DFT results

Q: What does r²SCAN give for BaSi in Cmcm, No. 63?
A: The ΔH_f is -0.53 eV/atom.
In the lab, BaSi (Cmcm) shows a formation enthalpy of -100 kJ/mol (by Knudsen effusion).

Q: What does r²SCAN give for Sc5Co2Ni in I4/mcm, No. 140?
A: The ΔH_f is -0.20 eV/atom.

Q: What does r²SCAN give for NiZnAl4 in P4/mmm, No. 123?
A: The ΔH_f is -0.19 eV/atom.

Q: What does r²SCAN give for Na2Rh2GeO6 in C2/m?
A: The ΔH_f is -1.50 eV/atom.

Q: What does r²SCAN give for Ti2NbSn in Ama2, No. 40?
A: The ΔH_f is -0.30 eV/atom.

Q: What does r²SCAN give for Ca2Ru3CuGe4 in P-4m2?
A: The ΔH_f is -0.48 eV/atom.

Task: estimate the r²SCAN result for LaPaO4 in R-3m, No. 166.
Answer: ΔH_f -4.00 eV/atom

Task: estimate the r²SCAN result for Sc2CoAs2 in P63/mmc, No. 194.
Answer: ΔH_f -1.13 eV/atom